DFT (r2SCAN) gives GaPt3B (No. 11) a states at Fermi level with spin-orbit coupling of 0.24 per eV per atom.
r2SCAN+U and HSE06 gives CoSr2SbO6 (No. 12) a strongest infrared line of 254 cm-1, a strongest infrared line's intensity of 1959 km/mol, a total infrared intensity of 9968 km/mol and a highest polar longitudinal frequency of 778 cm-1.
hybrid DFT (HSE06) gives In2BaSe4 (No. 97) a theoretical least direct gap of 2.88 eV, a theoretical band gap with spin-orbit coupling of 2.71 eV and a theoretical least direct gap with spin-orbit coupling of 2.72 eV. Experiment gives In2BaSe4 (Fddd) a band gap of 2.62 eV (single crystal, 11 K, optical energy gap).
DFT (r2SCAN) gives AlCo2Si (No. 123) a nearest neighbours (Co–Al) of 2.41 Å and a nearest neighbours (Co–Si) of 2.41 Å.
r2SCAN+rVV10 predicts that amorphous zirconium hafnium magnesium oxide (Zr0.66Hf0.18Mg0.16O1.84) (remark: a learned potential made the glass) has a density of 5.940 g/cm³, a Young's modulus of 138.070 GPa, a mean coordination of the cations of 6.194, a mean bond length of 2.110 Å and a formation energy of -3.579 eV/atom.
DFT (r2SCAN) gives Sr2NiAgN (P4/mmm) a site moments (Ni) of 0.39 μB and a site moments (N) of 0.14 μB.
DFT (r2SCAN) predicts that TiNiGa (P-62m) (+0.5% biaxial strain in the (10-10) plane) has a lowest optical phonon at the zone centre (negative if imaginary) of 130.5 cm⁻¹.
r2SCAN+rVV10 predicts that TcTlLiBr6 (No. 163) has an electrons per atom (filled shells, Tl 6s) of 1.9, a band centre from the valence band top (filled shells, Tl 6s) of -3.59 eV, an electrons per atom (filled shells, Tl 6p) of 0.8, an electrons per atom (filled shells, Tc 4d) of 5.3, a band centre from the valence band top (filled shells, Tc 4d) of -3.05 eV and an electrons per atom (filled shells, Br 4p) of 5.4.
DFT (r2SCAN) gives Zn4AgPdLa2 (No. 38) a formation energy of -0.5 eV per atom.
DFT (r2SCAN) gives Pb2SeO4F2 (No. 15) a nearest neighbours (Se–O) of 1.64 Å and a nearest neighbours (Pb–F) of 2.43 Å.
DFT (r2SCAN) predicts that Mo2ZnO4 (No. 15) has a bulk modulus of 190 GPa.
r2SCAN+U+rVV10 gives FeTe3O7Cl (No. 14) a magnetic moment of 0.0 μB per atom.
DFT (r2SCAN) gives sodium tetrahydroxozincate(II) (Na2Zn(OH)4) (No. 14) a distance to the next valence band of 0.00 eV.
DFT (PBEsol) predicts that PbCd4S4Se (No. 160) has an electron effective mass of 0.21 electron masses.
r2SCAN+U gives orthorhombic Nb2Ni4O9 (No. 60) a vibrational free energy (50 K) of 67 meV/atom, a vibrational free energy (100 K) of 66 meV/atom, a vibrational free energy (200 K) of 58 meV/atom, a vibrational free energy (298 K) of 43 meV/atom, a vibrational free energy (600 K) of -39 meV/atom and a vibrational free energy (1000 K) of -204 meV/atom.
r2SCAN+rVV10 gives Ag2N4H12SO4 (No. 114) a mean Bader basin volume (Ag) of 25.3 Å³, a mean Bader basin volume (O) of 16.1 Å³, a mean Bader basin volume (N) of 15.9 Å³, a mean Bader basin volume (H) of 2.9 Å³ and a mean Bader basin volume (S) of 3.7 Å³.
r2SCAN+rVV10 predicts that the (0 0 1) facet of titanium triselenide (TiSe3) (No. 11) (2 Se termination above Ti) has an outer atoms move out from slab middle (Se) of 0.01 Å.
r2SCAN+rVV10 gives DyOI (No. 129) (remark: 4f levels left out) an energy above hull of 0.0 meV/atom, a density of 7.23 g/cm³ and a formation energy with spin-orbit coupling of -3.066 eV/atom.
DFT (r2SCAN) gives NaSrBr3 (Cmcm) a bulk modulus of 25 GPa.
hybrid DFT (HSE06) predicts that α-titanium (-1% [0001] uniaxial strain) has a theoretical band gap of 0.0 eV. Experimentally, unstrained Ti (P63/mmc) has a band gap of 0 eV (a metal, no gap).
DFT (r2SCAN) gives Bi4Au3Pd2 (No. 12) a volume of 23 Å³ per atom.
r2SCAN shifted to the HSE06 gap gives PdCu3Cs2F12 (No. 166) a refractive index at 589 nm (across c) of 1.81 and a refractive index at 589 nm (along c) of 2.07.
DFT (PBEsol) predicts that Al3Ru4Fe (No. 123) has a plasma energy (carriers by spin, each) of 2.9 eV, a states at Fermi level (carriers by spin, each) of 0.28 per eV per atom, an electron phonon coupling lambda (carriers by spin, each) of 0.22 and a transport electron phonon coupling (carriers by spin, each) of 0.22.
DFT (r2SCAN) predicts that Cu3Mn (No. 221) has a plasma frequency of 5.81 eV, a rms Fermi velocity of 6.01 ×10⁵ m/s and a resistivity times mean free path of 9.33 ×10⁻¹⁶ Ω m².
DFT-LDA predicts that Fe3GaSi2 (P6/mmm) has a density of states within about 0.4 eV of the Fermi level of 0.612 states/eV per atom and a largest spin moment on one atom of 1.442 μB.
DFT (PBEsol) gives Sc2InAl2GaN6 (Pm) a mean electronic relative permittivity of 8.139 and a long-wavelength refractive index (mean over directions) of 2.853.
r2SCAN+rVV10 gives Sn4AlInNa2 (2 0 -1) (No. 4) a surface energy of 0.7 J/m².
DFT (r2SCAN) predicts that B19 AuTi martensite (at a temperature of 600 K) (remark: metallic, and in good metals electrons carry most of the heat; the lattice part leaves out scattering by electrons, so may be too high) has a lattice thermal conductivity (a) of 2.7 W/(m K), a lattice thermal conductivity (b) of 2.9 W/(m K) and a lattice thermal conductivity (c) of 1.9 W/(m K).
r2SCAN+rVV10 with HSE06 band edges predicts that F-43m CdS(110) on F-43m InAs(110), fit 2 (remark: this method missed its lab check) has a valence offset (film less substrate) of -1.43 eV and a conduction offset (film less substrate) of 0.39 eV.
DFT (r2SCAN) gives PdBa2H4 (No. 62) an electron density of states mass of 2.0 m_e, an effective density of conduction states at 300 K of 7.2e+19 per cm³, a distance to the next conduction band of 0.00 eV, a hole mass of 1.6 m_e, a hole density of states mass of 3.7 m_e and an effective density of valence states at 300 K of 1.8e+20 per cm³.
DFT (r2SCAN) gives Ir3RhCo4 (No. 12) a theoretical band gap of 0.0 eV.
PBEsol+DMFT predicts that SnMnCs2Te4 (No. 70) has a largest lasting moment of a d shell in the paramagnet of 4.763 μB and a largest instantaneous moment of a d shell of 4.789 μB.